DFT-r2SCAN run on LiRhSnO4 (lithium rhodium tin oxide) (#74) finished: distance between the nearest lithium and oxygen atoms = 2.00 angstrom, distance between the nearest rhodium and oxygen atoms = 2.06 angstrom, distance between the nearest tin and oxygen atoms = 2.06 angstrom
RPA+ on HSE06's orbitals run on ordered zinc-blende Si0.5Ge0.5, diffusion of interstitial copper, +1 charge state (remark: The lowest form's or the saddle's largest moves, in the smaller cell and then in HSE06, add up to over 0.8 Å, so HSE06's value is less sure) finished: migration barrier in all three dimensions = 0.12 eV
DFT-r2SCAN run on Ge in place of Si at the interface of TiC(111) on 4H-SiC(000-1), 0.76×10¹⁴ per cm² (remark: an idealized interface; this method failed its lab check on Si and Ge) finished: impurity segregation energy at the interface with respect to the 4H-SiC bulk = 0.03 eV, change in n-type Schottky barrier height (doped − undoped) = -0.01 eV
DFT-r2SCAN run on NiPdSi2 (Pmc21), (011) surface, no spin finished: surface formation energy = 1.64 J/m²
WC run on In4SiO8 (C2/m), at 16 GPa finished: electron band mass = 0.19 m_e
r2SCAN+rVV10 run on CsBaSb (cesium barium antimonide) (#129) finished: in-plane (ab) electron effective mass = 0.60 m_e, conduction-band effective mass along c = 2.4 m_e
DFT-r2SCAN run on RaGdCuO2(BO3) (#100) finished: mean atomic volume = 12.8 Å3/atom
r2SCAN+rVV10 run on film of tetragonal SrNb4O6 (001) on cubic CoSi2 (110) finished: work of separation W_sep = 1.49 J/m², shortest nearest-neighbor distance across the interface = 3.02 angstrom, work function of SrNb4O6 minus that of CoSi2 = -2.98 eV
r2SCAN+U run on Ni5GeO4(BO3)2 (#62) finished: shear elastic modulus = 88 GPa, modulus of elasticity in tension = 230 GPa
DFT-r2SCAN run on Re–Al2O3 interface (remark: a learned potential made the glass) finished: metal work function after separation from the dielectric = 4.48 eV, ideal work of separation with unrelaxed surfaces = 2.31 J/m²
r2SCAN+rVV10 run on CsH2SI (#51) finished: m*_DOS,h = 2.6 m_e, effective density of states for holes at T = 300 K = 1e+20 cm⁻³, energy offset between the first and second valence bands = 0.00 eV
revPBE+D3 run on A15 V3Ga (Pm-3n) finished: unit cell dimension a = 4.683 angstrom [experiment: a = 4.82 Å (A15)]
r2SCAN shifted to the HSE06 gap run on Pr4SmN5 (praseodymium samarium nitride) (#79) (remark: 4f levels left out) finished: calculated blueshift of the absorption onset from the bandgap = 0.01 eV, photon energy at which the direct absorption coefficient reaches 10 μm⁻¹ = 1.32 eV, direct contribution to the absorption coefficient at 589 nm = 26 per μm, limiting efficiency of a 0.5-micrometre-thick solar cell based on the direct absorption spectrum = 22.6 %
r2SCAN+rVV10 run on NaTe6 (sodium telluride) (#15) finished: total DOS at the Fermi energy calculated with SOC = 0.14 per eV per atom
r2SCAN with HSE06 band edges run on film of Ta2Ni on GaN (0001) (remark: this method failed its lab check) finished: n-SBH = 0.92 eV, p-SBH = 2.23 eV
r2SCAN with spin–orbit coupling run on W3Fe (Cmmm) finished: orbital moment per Fe atom (M ∥ a) = 0.126 μ_B, Fe orbital magnetic moment (spin quantization axis along c) = 0.084 μ_B
the study of doping limits (r2SCAN, against HSE06's band edges) run on Mg2BN2Cl (C2/c) finished: n-type doping limit below the CBM = -0.51 eV, p-type doping limit relative to the valence band maximum = 2.06 eV
DFT-r2SCAN run on MgHfAu2 intermetallic (#225) finished: formation energy = -0.59 eV atom⁻¹
PBEsol+DMFT at 600 K with a fixed double counting, paramagnetic run on MAX-phase Mn2GaC, double counting: fixed, bands: pbesol, kelvin: 600 finished: gap in the paramagnetic DMFT spectral function = 0.0 eV, m*/m_band (DMFT) = 4.17, DMFT electronic specific heat coefficient per formula unit = 102.3 mJ/(mol K²), largest long-lived local moment along one axis in paramagnetic DMFT = 1.64 μ_B, maximum instantaneous local moment along a single axis (DMFT) = 2.46 μ_B
r2SCAN+U run on Ba3CuRu2O9 (barium copper ruthenium oxide) (#12) finished: magnetization M = 0.00 μ_B/atom
DFT-r2SCAN run on GaS (gallium(II) sulfide) (#160) finished: Kurtz–Perry effective second-harmonic generation coefficient d_KP = 13.5 pm/V, maximum second-order NLO coefficient d for co-polarized fundamental and SH waves = 19.6 pm/V, Miller's delta = 0.115 pm/V
DFT-r2SCAN run on Ba2Ni3Si5 (barium nickel silicide) (#72) finished: ratio of absorption cross-section to particle volume for a small sphere suspended in water at wavelengths of 400 to 700 nm = 16 μm²/μm³, ratio of absorption cross-section to particle volume for a small sphere suspended in water at wavelengths of 700 to 1350 nm = 6.1 μm²/μm³
r2SCAN shifted to the HSE06 gap run on TiNb2O7 (titanium niobium oxide) (#8) finished: static index of refraction (electronic only) = 2.20, electronic dielectric constant = 4.84, 589 nm refractive index = 2.29, double refraction at long wavelengths = 0.042, birefringence Δn at 589 nm = 0.065, Abbe number = 19 [experiment: TiNb2O7 (alloy, C2/m): refractive index = 2.37 (at 589 nm, spectroscopic ellipsometry)]
DFT-r2SCAN run on Ni4Cu3Si (nickel copper silicide) (#139) finished: imaginary dielectric function ε_2 (interband only) at 3 eV = 9.0, imaginary dielectric function ε_2 (interband only) at 5 eV = 7.1
r2SCAN+rVV10 with HSE06 band edges run on Zn2Sn2As3P (#5), oxygen-for-phosphorus substitution (O(P)) (remark: further charges may be stable) finished: zero-phonon energy for hole capture at a centre of charge 0 = 0.55 eV, Franck–Condon relaxation energy on hole trapping by the 0 charge state = 0.14 eV, average phonon energy for hole capture in charge state 0 = 24 meV, lower limit on the Huang–Rhys factor for hole capture by a center of charge 0 = 6.0, classical energy barrier for hole capture by multiphonon emission at charge 0 = 0.30 eV, luminescence band maximum for radiative capture of a hole by the defect with charge 0 = 0.41 eV
r2SCAN+rVV10 run on BaYAlS4 (P21/m) finished: pressure derivative of the band gap = -50.1 meV/GPa, calculated band gap volume deformation potential = 2.20 eV, calculated volume deformation potential of the minimum direct band gap = 0.63 eV, bulk modulus −V(∂P/∂V) = 43.9 GPa
DFT-r2SCAN run on Sr2Nb2O7 (Cmc21) finished: calculated band gap = 3.19 eV [experiment: band gap = 4.0 eV (layered perovskite)]
DFT-r2SCAN run on BaLa2MgO5 (barium lanthanum magnesium oxide) (#71) finished: distance between the nearest magnesium and oxygen atoms = 1.94 angstrom, distance between the nearest lanthanum and oxygen atoms = 2.41 angstrom, distance between the nearest barium and oxygen atoms = 3.01 angstrom
HSE06+D3(BJ) run on TiTeSe2S2 (#2), +3.6% biaxial (100) strain at constant perpendicular cell length finished: calculated minimum direct band gap = 0.533 eV, strain energy E_s = 18.46 meV/atom, average in-plane stress (σ_xx + σ_yy)/2 (tensile > 0) = 3.371 GPa
DFT-r2SCAN run on Cs2SeCl4Br2 (I4/mmm) finished: formation energy = -1.32 eV atom⁻¹
DFT-r2SCAN run on CaIrPdSi2 (calcium iridium palladium silicide) (#119) finished: free-carrier plasma energy without interband screening = 4.39 eV, minimum unscreened ħω_p over polarizations = 4.15 eV, lowest-energy plasmon = 16.98 eV, −ε_1/ε_2 at 633 nm = 0.53, solar absorptance α_s (opaque) = 41 %, luminous transmittance of a 10 nm thick film = 38 %
HSE06 with spin–orbit coupling run on AgAlTeS (#24), conduction electrons finished: Seebeck coefficient at 300 K and a carrier concentration of 1e+18 cm⁻³ = -303 μV K⁻¹, Seebeck coefficient at 300 K and a carrier concentration of 1e+19 cm⁻³ = -128 μV K⁻¹, Seebeck coefficient at 300 K and a carrier concentration of 1e+20 cm⁻³ = -35 μV K⁻¹